Simulation summary

Task: estimate the r²SCAN result for Eu2Pd2In (C2/c).
Answer: magnetic moment 2.83 μB/atom

Q: What does r2SCAN+rVV10 give for ordered CdSe0.8S0.2 (Imm2)?
A: The magnetic moment is 0.00 μB/atom.

In the lab, Cu2MnSnS4 (I-42m) shows a saturation moment per atom of 0.5875 μB (in a saturating field, 1.4 K, vibrating-sample magnetometry).
Q: What does BEEF-vdW give for stannite Cu2MnSnS4 (I-42m)?
A: The magnetic moment is 0.62 μB/atom.

Q: What does r²SCAN give for Sc3ZrIn4 (Pmma)?
A: The magnetic moment is 0.00 μB/atom.

Task: estimate the HSE06 result for OsO2 (P4_2/mnm) (remark: in its own antiferromagnetic order).
Answer: magnetic moment 0.00 μB/atom

Task: estimate the vdW-DF3-opt2 result for Magnéli phase V5O9.
Answer: magnetic moment 0.50 μB/atom

Task: estimate the r²SCAN result for CoNi6Al (Fm-3m).
Answer: magnetic moment 0.67 μB/atom

Q: What does r2SCAN+U give for TlBiMnF6 (P-31c)?
A: The magnetic moment is 0.56 μB/atom.

Measurements on BiMnO3 (phase not stated) find a saturation moment per atom of 0.72 μB (bulk, low temperature, per perovskite unit cell).
Task: estimate the r2SCAN+U result for BiMnO3 (P2_1/c).
Answer: magnetic moment 0.80 μB/atom

Task: estimate the r2SCAN+rVV10 result for Ni3Te4 (C2/m).
Answer: magnetic moment 0.00 μB/atom

Task: estimate the r²SCAN result for Sc2ZrGa4 (Immm).
Answer: magnetic moment 0.00 μB/atom

Q: What does r²SCAN give for the (110) HfFePtAl surface (F-43m) (6.6 Å film) (remark: doubtful)?
A: The magnetic moment is 0.45 μB/atom.

Q: What does r2SCAN+U give for ZrV3O9 (Cc) (remark: the magnetic order is undecided)?
A: The magnetic moment is 0.08 μB/atom.

Q: What does vdW-DF2 give for the (100) Fe2MnGeN surface (I4/mcm) (7.7 Å film) (remark: not the ground state)?
A: The magnetic moment is 0.51 μB/atom.

Task: estimate the r2SCAN+U+rVV10 result for Mn3GeI8 (R-3m).
Answer: magnetic moment 0.00 μB/atom

Task: estimate the r²SCAN result for Ti6VMn2 (C2/m).
Answer: magnetic moment 0.00 μB/atom